Simulation summary

Within DFT-r2SCAN, Zn4SeS3 [I-42m] is found to have a volume of 20.3 Å³ per atom. GaVO3 [P63/mmc] was studied in r2SCAN+U, where its volume equals 10.4 Å³ per atom. Experimentally, C3H5ClN2O (P21/c) has a volume of 10.48 Å³/atom (173 K, diffraction). C3H5ClN2O [P21/c] was studied in r2SCAN+rVV10, where its volume equals 10.1 Å³ per atom. Within HISS, Co2PdSe4 [C2/m] is found to have a volume of 17.6 Å³ per atom. Within r2SCAN+D3(BJ), P2OS2 [C2/m] is found to have a volume of 17.1 Å³ per atom. CaIn2O4 [Pnma] was studied in DFT-r2SCAN, where its volume equals 12.6 Å³ per atom. Ti3MoIr2 [Cmmm] was studied in DFT-HSE06, where its volume equals 14.8 Å³ per atom. Within DFT-r2SCAN, Cu2MnSn3S8 [R-3m] is found to have a volume of 20.3 Å³ per atom. Li2RuIn [F-43m] was studied in DFT (LDA), where its volume equals 14.8 Å³ per atom. A random alloy of Sb1.875Y0.125S3 [Pnma] was studied in r2SCAN+rVV10, where its volume equals 24.4 Å³ per atom. Within DFT-PBEsol, Mg2LaTaO6 [R-3] is found to have a volume of 12.8 Å³ per atom. Within r2SCAN+rVV10, Y2NBrCl2 [C2/m] is found to have a volume of 24.2 Å³ per atom. GaZr6N3 [P21/m] was studied in DFT (LDA), where its volume equals 15.2 Å³ per atom. Within DFT-r2SCAN, CsNa2BN2 [I4/mmm] is found to have a volume of 16.6 Å³ per atom. Within optPBE-vdW, BaYPt4 [F-43m] is found to have a volume of 20.5 Å³ per atom. C7H9NO2Se [P1] was studied in rVV10 (remark: doubtful: the cell isn't fully relaxed), where its volume equals 9.8 Å³ per atom. In3ICl2 [I4/mmm] was studied in r2SCAN+rVV10, where its volume equals 34.8 Å³ per atom. YFePdSi2 [I-4m2] was studied in DFT-r2SCAN, where its volume equals 16.3 Å³ per atom. RhIn2 [Cmcm] was studied in DFT-r2SCAN, where its volume equals 20.3 Å³ per atom. Within PET-MAD-S 1.6 (machine-learned potential), Sc4WRu5 [P4/mmm] is found to have a volume of 16.1 Å³ per atom. Within DFT (LDA), Cs2AuAs [Cmcm] (+0.75% biaxial strain in the (001) plane) (remark: doubtful: it relaxed to a cell whose proportions differ from the given one's by over 8%) is found to have a volume of 32.2 Å³ per atom. Within DFT-r2SCAN, Ni3C [R-3c] is found to have a volume of 9.6 Å³ per atom. CuIn4SnS8 [R3m] was studied in DFT-r2SCAN, where its volume equals 22.4 Å³ per atom. Within r2SCAN+U, Rb4PbTiO6 [Amm2] is found to have a volume of 19.0 Å³ per atom.